## Sm3AuO6 in P-1
r2SCAN results
bulk modulus: 142 GPa

## TlHBr2 in I4/mcm
PBEsol results
mean electronic relative permittivity: 4.678
long-wavelength refractive index (mean over directions): 2.163

## K2CaSnGeS4 in Cm
SevenNet-0+D3(BJ) (machine-learned potential) results
highest zone-centre vibration of the computed cell: 292.3 cm⁻¹

## TaAgAu2 in P4/mmm
r2SCAN results
states at the Fermi level: 0.54 per eV per atom

## Mg2HfCo9 in R-3m
r2SCAN results
field gradient Vzz (Mg): 0.09 ×10²¹ V/m²
field gradient's asymmetry (Mg): 0.00
quadrupole coupling size (Mg): 0.439 MHz
highest NQR line (Mg): 0.132 MHz
field gradient Vzz (Hf): 24.1 ×10²¹ V/m²
field gradient's asymmetry (Hf): 0.00

## La3SbTe2 in Immm
r²SCAN+rVV10 results
mean Bader charge (La): 1.53 e
mean Bader charge (Sb): -1.74 e
mean Bader charge (Te): -1.43 e

## Ag3AuS2 in R32
r²SCAN+D4 results
formation energy: -0.13 eV per atom

## GaTaO4 (gallium orthotantalate) in F-43m
HSE06 results
bulk modulus: 98 GPa

## KGdBeSe3 in Cmcm
r²SCAN+rVV10 results
formation energy: -1.60 eV per atom

## Sc4Mn4Si7 in I4/mmm
r2SCAN results
magnetic moment: 0.00 μB per atom

## Sc3V5N in P4/mmm
r2SCAN results
bulk modulus: 124 GPa

## Cs2TaCl6 in Fm-3m, (111) slab, Cs termination above 3 Cl, from the bulk band edges
r²SCAN+rVV10 results
surface electron affinity: 3.53 eV

## AgBiP2Se6 in R-3
HSE06 results
theoretical least direct gap: 2.41 eV
experiment: smallest direct gap 1.67 eV (at 20 K, by thermoreflectance, on a thin flake)

## interface of MgSe with InP0.5625As0.4375 on InP(110)
HSE06 with spin–orbit coupling results
hole barrier from the first layer into the second: -1.695 eV
theoretical first layer's gap: 3.533 eV
theoretical second layer's gap: 0.919 eV

## Mg30CoHfO32 in P4/mmm
r²SCAN+U results
energy above hull: 92 meV/atom
density: 4.06 g/cm³
formation energy with spin-orbit coupling: -2.947 eV/atom

## TiW3P4 in Pm
r2SCAN results
formation energy: -0.62 eV per atom